First-principles data

Formula	Space group	Case	Method	Remark	Atomic volume [Å³ per atom]	experiment
Pd$_2$Zr	I4/mmm, tetragonal	-	r2SCAN meta-GGA	-	17	-
HCl	Pnma	at 3 GPa	DFT-LDA	-	13	HCl (Cmc21) at ambient pressure: volume = 19.77 Å³/atom (diffraction)
VPd7	I4/mmm	+1% uniaxial strain along [110]	HISS	-	15	-
TiW	P21/m	-	EAM (force field)	-	17	-
BaCa3La2N4	Pm	-	r2SCAN+D3(BJ)	-	23	-
Hg$_4$PbTe$_5$	I$\bar{4}$m2, tetragonal	-	GGA-PBEsol	-	37	-
Al$_8$C$_2$S$_5$O$_3$	P1, triclinic	-	GGA-PBEsol	-	16	-
OF$_2$	I4$_1$/amd, tetragonal	at 0.5 gigapascals	r2SCAN+D3(BJ)	doubtful	14	-
Ga$_3$PdPt$_2$LaCa$_2$	Amm2, orthorhombic	at 3 gigapascals	r2SCAN meta-GGA	-	20	-
TaTi$_2$Se$_2$Te$_4$	P3m1, trigonal	-	rVV10	-	27	-
Zn$_2$BaO$_3$	Immm, orthorhombic	-	WC	-	13	-
FeRaF$_6$	C2/m, monoclinic	-	r2SCAN+U	-	15	-
Ni4CuAu	P-3m1	2 + 2 superlattice	EAM (force field)	-	12	-
W$_7$Cr$_2$V$_3$	Immm, orthorhombic	(100) plane strained biaxially by +3.6%	GGA-PBEsol	-	15	-
MgTi$_3$	Pm$\bar{3}$m, cubic	-	GGA-PBEsol	-	17	-
FeLi$_4$TeO$_6$	C2, monoclinic	-	r2SCAN+U	-	9	-